crystal; space group; system; theory; remark; result; experiment
chalcopyrite ZnGeSb2; I-42d; -; HSEsol; -; magnetic moment 0.00 μB/atom; -
La₃Mg₃Zn₈; Immm, #71; -; DFT (r2SCAN); -; "interband ε2 (3 eV) 8.1; interband ε2 (5 eV) 6.4"; -
P1̄ In₄Sn₃O₁₂(001)/P4₂/nmc ZrO₂(100) interface; -; -; r2SCAN+rVV10; -; "work of separation 1.81 J/m²; shortest distance across 2.03 Å; interface dipole 0.53 eV"; -
Ia3̄ AgSbF₆(100) deposited on R3̄m AgInO₂(011̄2); -; -; r2SCAN+rVV10 with HSE06 band edges; -; "valence offset (film less substrate) -1.57 eV; conduction offset (film less substrate) 0.15 eV"; -
Sn3GeO8; Immm; V on Sn's site; the study of a defect (r2SCAN, against HSE06's band edges); -; "defect's formation energy in mid-gap, under the growth that favours it 0.02 eV; defect's formation energy in mid-gap on its cheapest site, under the growth that favours it -0.08 eV"; -
Ag3As; Pmmn; -; hybrid DFT (HSE06); without LO-TO splitting; highest zone-center phonon 145 cm-1; -
Zn(101̄0)–SnSe monolayer interface; -; -; r2SCAN+rVV10; -; change of vacuum level on adding the sheet -0.204 eV; -
Sn₂MnTe₄; C2/m, #12; -; MACE-MPA-0 (machine-learned potential); -; bulk modulus 30 GPa; -
BaHf(PO₄)₂; P3̄, #147; -; DFT (r2SCAN); -; volume 14.5 Å³/atom; -
CoIn₂; P4/mmm, #123; -; DFT (r2SCAN); -; volume 19.2 Å³/atom; CoIn2 (Fddd): volume 18.46 Å³/atom (diffraction)
CsHO(1 0 0) surface; Pnma, #62; d_slab = 11.0 Å; HISS+SOC; -; calculated band gap 4.53 eV; -
VW₂N₃; Cm, #8; -; DFT (r2SCAN); -; "density 13.21 g/cm³; mean distance to the nearest neighbour 2.120 Å; lattice constant a 7.423 Å; lattice constant b 2.830 Å; lattice constant c 5.626 Å; β of the conventional cell 101.5 °"; -
Na₂MnSnS₄; I4̄, #82; constrained to the Na₂MnSnSe₄ lattice; hybrid DFT (HSE06); doubtful: it relaxed to a cell whose proportions differ from the given one's by over 8%; largest spin moment on one atom 4.551 μB; -
CoNi; R3̄m, #166; -; DFT (r2SCAN); -; "colour CIELAB (L*) 84; colour CIELAB (a*) 1; colour CIELAB (b*) 0.00; colour CIELAB (C*) 1"; -
Pd4AuAl; Cmmm; -; DFT (r2SCAN); -; "absorption of a small sphere in water (400 to 700 nm) 19 μm²/μm³; absorption of a small sphere in water (700 to 1350 nm) 4.8 μm²/μm³"; -
C₂H₉N₄O₅P; P1̄, #2; -; r2SCAN+rVV10; -; "energy above hull 25 meV/atom; cohesive energy 4.41 eV/atom; density 1.72 g/cm³"; -
Co₂Ru₄Ni₆Cu₃; C2/m, #12; uniaxial [010] strain of -2.25%, laterally clamped; hybrid DFT (HSE06); doubtful: the run may have ended in a false, metastable or unconverged electronic or spin state; "density of states within about 0.4 eV of the Fermi level 0.398 states/eV per atom; spin polarisation near the Fermi level -0.77 %; largest spin moment on one atom 2.185 μB; energy relative to the unstrained cell 6.686 meV/atom"; -
Mn₂O₃F; Cmcm, #63; -; r2SCAN+U shifted to the HSE06 gap; -; "calculated onset above band gap 0.49 eV; onset of direct absorption at 10 per μm 2.25 eV; direct absorption at 589 nm 1.7 per μm; efficiency of an ideal solar cell 0.5 μm thick by direct absorption 18.7 %"; -
CoNi₄Ir₂; C2/m, #12; -; DFT (r2SCAN); -; "site moments (Co) 2.06 μB; site moments (Ir) 0.69 μB"; -
Sr₂Pd₃Sb; R3̄m, #166; -; DFT (r2SCAN); -; "nearest neighbours (Pd–Sb) 2.80 Å; nearest neighbours (Sr–Pd) 3.27 Å"; -
Cu₆Au₅Ge; Immm, #71; -; DFT (r2SCAN); -; "states at the Fermi level per eV per atom of its element (Cu 3d) 0.11; states at the Fermi level per eV per atom of its element (Au 5d) 0.078; states at the Fermi level per eV per atom of its element (Ge 4s) 0.089; states at the Fermi level per eV per atom of its element (Ge 4p) 0.48"; -
WRuB₄; P6̄m2, #187; -; DFT (r2SCAN); -; "plasma frequency 5.10 eV; rms Fermi velocity 5.32 ×10⁵ m/s; resistivity times mean free path 10.7 ×10⁻¹⁶ Ω m²; lowest plasma frequency 3.68 eV; highest plasma frequency 7.14 eV; resistivity times mean free path along best axis 6.03 ×10⁻¹⁶ Ω m²"; -
KYZnCl6; P-31c; -; r2SCAN+rVV10; -; calculated least direct gap 5.01 eV; -
Cs₂HgTiO₄; P2₁/m, #11; -; r2SCAN+U; -; formation energy -2.03 eV/atom; -